Computed values

C6H8N2O3S [P21/c] | r²SCAN+rVV10 | mean atomic volume 9.2 Å³/atom [experiment: volume 9.51 Å³/atom (295 K, diffraction)]
MgAg2Zn [Imm2] | r2SCAN | unscreened Drude plasma energy 7.36 eV | minimum principal-axis bare plasma energy ħω_p,min 5.87 eV | first (lowest) plasmon energy 8.69 eV | negative of the ratio of the real to the imaginary part of the permittivity at 633 nm 1.2 | solar absorptance of an opaque sample 21 % | T_vis of a 10 nm film 23 %